Computed values

compound & symmetry & system & theory & remark & result & observed \\
\hline
Ga2SeS & - & Bi substituting for Se in a sheet, 1 in 8 & r2SCAN+D4 & doubtful: it includes the strain energy of another functional's geometry & substitution energy 2.66 eV & - \\
Ti$_{5}$TaZn$_{4}$ & P4/mmm, No. 123 & - & DFT-r2SCAN & - & states at the Fermi level per eV per atom of its element (Ti 3d) 0.78; states at the Fermi level per eV per atom of its element (Ta 5d) 0.60; states at the Fermi level per eV per atom of its element (Zn 3d) 0.008 & - \\
Ag2MgSnS4 & I-4 & - & DFT-r2SCAN & signs depend on the cell's orientation & electrons' part of the Pockels coefficient (r63) -1.39 pm/V; electrons' part of the Pockels coefficient (r41) -1.43 pm/V; electrons' part of the Pockels coefficient (r51) 0.21 pm/V; electrons' part of the Pockels coefficient (r13) 0.20 pm/V & - \\
Rb3KI4 & P2/c & - & r2SCAN+rVV10 & - & formation energy -1.71 eV/atom & - \\
LaThN$_{2}$I & P2$_{1}$/m, No. 11 & at 3 GPa & HISS+SOC & - & lowest optical phonon at the zone centre (negative if imaginary) 43.71 cm⁻¹ & - \\
PbHgZnTe$_{3}$ & I4mm, No. 107 & at 1 GPa & DFT-r2SCAN & - & change in volume -2.075 % & - \\
CaSiP2 & I-42d & - & DFT-r2SCAN & - & electrons per atom (filled shells, Si 3p) 2.5; electrons per atom (filled shells, P 3p) 4.2; band centre from the valence band top (filled shells, P 3p) -2.80 eV & - \\
Ca3CrN3 & Cmcm & - & r2SCAN and HSE06 & - & strongest infrared line 722 cm-1; strongest infrared line's intensity 2190 km/mol; total infrared intensity 8410 km/mol; highest polar longitudinal frequency 870 cm-1 & - \\
SrPd$_{2}$In & P6$_{3}$/mmc, No. 194 & - & DFT (LDA) & - & formation energy -0.67 eV/atom & - \\
MgBeSi$_{2}$P$_{4}$ & I$\bar{4}$, No. 82 & - & DFT-r2SCAN & - & distance to the next valence band 0.00 eV & - \\
Nb$_{2}$Ru & P$\bar{3}$m1, No. 164 & at 4 GPa & DFT-r2SCAN & - & lattice constant a 4.502 Å; lattice constant c 5.499 Å; density 9.872 g/cm³; mean distance to the nearest neighbour 2.733 Å; shortest distance from Nb to its first shell of neighbours 2.725 Å; longest distance from Nb to its first shell of neighbours 2.773 Å & - \\
CdIn2SnAs4 & I-42m & at 300 K & r2SCAN+rVV10 & - & median free path (heat carriers) 300 nm; median speed (heat carriers) 2.1 km/s; median lifetime (heat carriers) 140 ps & - \\
AuGaO$_{2}$ (01$\bar{1}$5) & R$\bar{3}$m, No. 166 & terminated by a half layer of Au, with O beneath, from the bulk band edges & DFT-HSE06 & - & surface electron affinity 4.22 eV & - \\
SrCaO$_{2}$ & I4$_{1}$/amd, No. 141 & electrons as charge carriers & r2SCAN + SOC & - & Seebeck coefficient at 600 K (doping 1e+18 per cm³) -596 μV/K; Seebeck coefficient at 600 K (doping 1e+19 per cm³) -400 μV/K; Seebeck coefficient at 600 K (doping 1e+20 per cm³) -219 μV/K; Seebeck coefficient at 600 K (doping 1e+21 per cm³) -76 μV/K & - \\
a-Si$_{0.46}$B$_{0.31}$Ti$_{0.14}$Al$_{0.09}$O$_{x}$ & - & - & r2SCAN+rVV10 & a learned potential made the glass & density 2.347 g/cm³; Young's modulus 56.253 GPa; mean coordination of the cations 3.806; mean bond length 1.607 Å; formation energy -2.888 eV/atom & - \\
C17H12F12N12 & I-4 & - & r2SCAN+rVV10 & - & electron density of states mass 17 m_e; effective density of conduction states at 300 K 1.8e+21 per cm³; distance to the next conduction band 0.14 eV; hole mass 32 m_e; hole density of states mass 16 m_e; effective density of valence states at 300 K 1.6e+21 per cm³ & - \\
YTiO$_{3}$F & C2/m, No. 12 & at 300 K & DFT-r2SCAN & - & median speed (heat carriers along the best direction) 2.6 km/s; median lifetime (heat carriers along the best direction) 3.8 ps & - \\
Rb4CdBr6 & R-3c & - & r2SCAN+rVV10 & - & shear modulus 9.5 GPa; Young's modulus 24.1 GPa; Poisson ratio 0.26; density 3.98 g/cm³; hydrostatic bulk modulus 16.9 GPa; universal anisotropy index 0.10 & - \\
barium monosilicide & Cmcm, No. 63 & compare: elements & DFT (LDA) & - & volume in LDA 29.10 Å³ per atom; formation energy in LDA -0.520 eV per atom & volume = 30.97 Å³/atom (diffraction), formation enthalpy = -100.2 kJ/mol, or -0.5193 eV/atom (powder, Knudsen effusion vapour pressures) \\
Na5PuO6 & C2/m & - & DFT-r2SCAN & - & mean Bader basin volume (Na) 8.1 Å³; mean Bader basin volume (Pu) 13.1 Å³; mean Bader basin volume (O) 16.5 Å³ & - \\
Co5Ni & P-62m & - & r2SCAN+rVV10 & - & largest atomic moment 1.90 μB; magnetisation 1.75 T; size of the spin polarisation at Fermi level 69 %; lead of parallel spins over the best other order 148 meV per magnetic atom & - \\
IrBi2 & P21/c & holes & HSE06 + SOC & - & highest power factor over relaxation time (with a coefficient of at least 100 microvolt per K, 300 K) 15 ×10¹⁰ W/(m K² s) & - \\
VCr$_{2}$Si$_{6}$ & C222, No. 21 & - & DFT-r2SCAN & - & volume 11.9 Å³/atom & - \\
Ba$_{2}$GeTe$_{5}$ & Cm, No. 8 & - & HSE12s & - & density of states within about 0.4 eV of the Fermi level 0.093 states/eV per atom & - \\